According to r2SCAN+U+rVV10, CoBr2·4H2O in P2_1/c, monoclinic has an average cobalt spin moment with its induced spin polarisation included of 3 μB.
At the r2SCAN+rVV10 level, SrIn2P2 in P63/mmc shows a density of 4.83 g/cm3, a formation energy ΔEcp relative to the most competing phases of -72 meV/atom and an E_coh per atom of 3.65 eV per atom.
At the DFT-r2SCAN level, LaRh3Sb in Imma, orthorhombic shows a number of 5s electrons per antimony atom in filled states of 1.5, an occupied Sb 5s band center relative to the Fermi level of -10.44 eV, a number of 5p electrons per antimony atom in filled states of 3.3 and an occupied Sb 5p band center relative to the Fermi level of -3.99 eV.
At the DFT-r2SCAN level, HfMnIr2 in Fm-3m shows a net magnetic moment μ of 1.3 μB/atom.
In the lab, unstrained AlCu2Ti (Fm-3m) shows a volume of 13.66 Å³/atom (diffraction). According to HISS, AlCu2Ti in Fm-3m, cubic (+2% biaxial strain in the (110) plane) has a V/N of 14 Å³/atom.
At the r2SCAN+rVV10 level, I41/amd Sn(100) on Pm-3m MgPd(110), fit 2 shows a work of separation per unit area of 1.71 J/m², a smallest cross-interface atomic separation of 2.76 Å and a contact potential Vc of -0.151 eV.
At the DFT-HSE06 level, Y2SiCrO8 in I-4 shows a density of 4.732 g/cm3, a mean nearest-neighbour distance of 1.762 Å, a lattice parameter a of 4.936 Å, a lattice parameter c of 11.12 Å and a mean bond length between the Cr site and its 4 nearest neighbours of 1.634 Å.
At the DFT-r2SCAN level, MnCoSi4 in I41/acd shows a shear elastic modulus of 139 GPa and a modulus of elasticity in tension of 335 GPa.